Calculated properties

Within DFT-r2SCAN, BaPr2Sc2O7 [P42/mnm] is found to have a volume per atom of 14.4 Å³/atom.
PtNi7 [Cmmm] (+0.8% biaxial strain in the (001) plane) was studied in DFT-PBEsol, where its volume per atom equals 11.1 Å³/atom.
Within DFT-r2SCAN, Zr₂Ni₂Al [P4/mbm] is found to have a volume per atom of 16.2 Å³/atom.
Si5GeSn4 [I-4m2] was studied in SCAN, where its volume per atom equals 26.0 Å³/atom.
Experiment gives NaNbO3 (Pm-3m) at ambient pressure a volume of 12.24 Å³/atom (diffraction). cubic perovskite NaNbO₃ (at a pressure of 8 GPa) was studied in PET-OMat-S+D3(BJ) (machine-learned potential), where its volume per atom equals 12.2 Å³/atom.
As measured, CaH2 (Pnma) has a volume of 12.25 Å³/atom (150 K, diffraction). cotunnite-type CaH₂ was studied in DFT-r2SCAN, where its volume per atom equals 11.8 Å³/atom.
Within DFT-r2SCAN, Rb₆Bi₂O [R3̄] is found to have a volume per atom of 39.7 Å³/atom.
Rb6PuO6 [R-3] was studied in DFT-r2SCAN, where its volume per atom equals 21.5 Å³/atom.
ZrMoMn [Imma] (no spin) was studied in DFT-r2SCAN, where its volume per atom equals 16.2 Å³/atom.
K2BH4 [P21/m] was studied in r2SCAN+rVV10, where its volume per atom equals 20.6 Å³/atom.
Within DFT-r2SCAN, HfTi₂ [Cmcm] is found to have a volume per atom of 19.0 Å³/atom.
Cs₅AtCl₄ [I4/m] was studied in r2SCAN+rVV10, where its volume per atom equals 45.3 Å³/atom.
Within DFT-r2SCAN, LiCm2OsO6 [P21/c] is found to have a volume per atom of 12.0 Å³/atom.
Within SCAN+rVV10, Nb₂CrMn [Fm3̄m] (uniaxial [001] strain of -2%) is found to have a volume per atom of 14.1 Å³/atom.
Within DFT-PBEsol, Rh₃Ni₇ [C2/m] is found to have a volume per atom of 11.5 Å³/atom.
Within DFT-r2SCAN, LiBAs [P3̄m1] is found to have a volume per atom of 13.9 Å³/atom.
Within DFT-r2SCAN, Hf3ZrN [Pm-3m] is found to have a volume per atom of 18.3 Å³/atom.
Within HSE12s, TaNbSn₄ [I422] (+4.5% isotropic strain within the (110) plane) is found to have a volume per atom of 23.6 Å³/atom.
K₂BaFe₆O₁₁ [P4bm] was studied in r2SCAN+U, where its volume per atom equals 15.7 Å³/atom.
Sc₈Au₆InGa [C2/m] was studied in DFT-PBEsol, where its volume per atom equals 19.2 Å³/atom.
Cs3H2F [Immm] was studied in PBEsol+D3(BJ), where its volume per atom equals 27.1 Å³/atom.
As measured, LiAg2Al (Fm-3m) has a volume of 15.74 Å³/atom (diffraction). LiAg₂Al [Fm3̄m] was studied in DFT-r2SCAN, where its volume per atom equals 15.5 Å³/atom.
Within DFT-r2SCAN, SrTiNi₂ [P4/mmm] is found to have a volume per atom of 17.6 Å³/atom.
Within DFT-r2SCAN, ScCoNiAl [F4̄3m] is found to have a volume per atom of 13.6 Å³/atom.